First-principles data

GGA-PBE gives KTl2MoF6 (Fm-3m, no. 225) an energy of formation of -2.2 eV per atom.
PBEsol with the coupling to phonons gives Ca2ZnSi3 (Imm2, no. 44) a Sommerfeld coefficient γ of 5.58 mJ/(mol K²).
r2SCAN meta-GGA predicts that RbBrCl2 (I4/mcm, no. 140) has an energy of formation of -1.2 eV per atom. As measured, RbBrCl2 (phase not stated) has a formation enthalpy of -116.2 kcal/mol (298 K).
r2SCAN meta-GGA predicts that Li2BaSiS4 (I-42m, no. 121) (remark: without LO-TO splitting) has a top optical phonon of 510 cm⁻¹.
Boltzmann equation in r²SCAN predicts that Tl2Cu2HfS4 (C2/m) (temperature: 300) has a mean lattice thermal conductivity at 300 K by the Boltzmann equation in r2SCAN of 0.87 W/(m K).
HSE06@PBE predicts that GeSn2N4 (P21/m, no. 11) has a calculated smallest direct gap of 1.817 eV.
DFT-LDA predicts that BN (boron nitride) (Fmm2, no. 42) (+1.5% equibiaxial strain in (010)) has a volume of 9 Å³ per atom. In the lab, unstrained BN (F-43m) shows a volume of 5.91 Å³/atom (diffraction).
r2SCAN meta-GGA predicts that SrPbMoO5 (C2/m, no. 12) has a volume of 17 Å³ per atom.
r2SCAN meta-GGA predicts that Li2W4O13 (C2, no. 5) has a density of 6.52 g/cm³, an energy above competing phases of 10 meV/atom and a cohesive energy of 6.13 eV/atom.
GGA-PBEsol predicts that cubic aluminum arsenide (+0.75% axial strain in the [111] direction) has a lattice constant a of 5.688 Å, a density of 3.679 g/cm³, a mean distance to the nearest neighbour of 2.461 Å, a shortest distance from Al to its first shell of neighbours of 2.461 Å, a longest distance from Al to its first shell of neighbours of 2.469 Å and a mean transverse strain of -0.157 %. In the lab, unstrained AlAs (cubic, F-43m) shows a = 5.661 Å (300 K). In the lab, unstrained AlAs (zincblende, F-43m) shows a density of 3.76 g/cm³.
r²SCAN+rVV10 predicts that Tl3InCl4 (P4mm, no. 99) has an energy of formation of -1.2 eV per atom.
GGA-PBEsol predicts that ScBeC (P-6m2) has a volume of 10 Å³ per atom.
r2SCAN meta-GGA predicts that Ca2MgWO6 (calcium magnesium tungstate) (Fm-3m, no. 225) (remark: doubtful) has a hole mass (harmonic mean over directions) of 1.287 m_e.
GGA-PBEsol gives TiAg3 (I4/mmm, no. 139) an energy of formation of 0.1 eV per atom.
r²SCAN+rVV10 gives ZnSi4P4Br2 (Pm) a shear modulus of 27 GPa and a Young's modulus of 68 GPa.
isotropic Eliashberg theory in PBEsol gives SrZn2 (P6/mmm) a superconducting temperature by isotropic Eliashberg theory of 0.9 K.